* Sc₃CO₂ in No. 63: DFT (r2SCAN) volume 11.9 Å³ per atom
* V₅C₂ in No. 15: DFT (r2SCAN) volume 10.6 Å³ per atom
* CaCd₂As₂ in No. 164: DFT (r2SCAN) volume 24.2 Å³ per atom [measured: volume = 23.99 Å³/atom (diffraction)]
* Nb₃Ru₅Ni₄ in No. 47, -2% isotropic strain within the (100) plane: r2SCAN+rVV10+SOC volume 13.1 Å³ per atom
* MgScTaO₅ in No. 2: r2SCAN+U volume 11.6 Å³ per atom
* HgSb₂S₄ in No. 12: HSE06+D3(BJ) volume 23.6 Å³ per atom
* BaPtSb₂ in No. 10: hybrid DFT (HSE06) volume 29.4 Å³ per atom
* K₆SrCl₈ in No. 225: r2SCAN+rVV10 volume 32.4 Å³ per atom
* TaNbGe in No. 69: r2SCAN+SOC volume 16.9 Å³ per atom
* KCuC₂ in No. 131: DFT (r2SCAN) volume 22.5 Å³ per atom [measured: volume = 22.92 Å³/atom (diffraction)]
* Cd3FeCu2O6 in C2/m: DFT-PBEsol volume 11.4 Å³ per atom
* LiMg₄Pd₄GeSb₃ in No. 160: r2SCAN+rVV10 volume 18.9 Å³ per atom
* CaAgZn₂Ga₂ in No. 164: DFT (r2SCAN) volume 18.8 Å³ per atom
* YAgHfS₄ in No. 74: PET-OMAD-S+D3(BJ) (machine-learned potential) volume 21.8 Å³ per atom
* Ag₂CdHfSe₂Te₂ in No. 42: DFT-PBEsol volume 29.5 Å³ per atom
* TiReFe4 in F-43m: vdW-DF2 volume 12.9 Å³ per atom
* AlPO4 in Cc: DFT (r2SCAN) volume 15.7 Å³ per atom [measured: AlPO4 (P3221): volume = 12.88 Å³/atom (298 K, diffraction)]
* RbLiPtF₆ in No. 149: DFT (r2SCAN) volume 16.5 Å³ per atom
* CsKSiSeS₂ in No. 12: r2SCAN+rVV10 volume 30.6 Å³ per atom
* CuCrCl3Br in P1: hybrid DFT (HSE06) (remark: not the ground state) volume 29.2 Å³ per atom
* Y₃GaSe₄S₂ in No. 1, +3.6% isotropic strain within the (001) plane: DFT (r2SCAN) volume 26.1 Å³ per atom
* chalcopyrite AgAlS2 in I-42d: hybrid DFT (HSE06) volume 21.4 Å³ per atom [measured: volume = 20.80 Å³/atom (diffraction)]
* full-Heusler Ni₂HfSn: HSEsol volume 14.7 Å³ per atom [measured: volume = 15.19 Å³/atom (diffraction)]
* La₂Pd₄InSn₃ in No. 115: DFT (r2SCAN) volume 22.7 Å³ per atom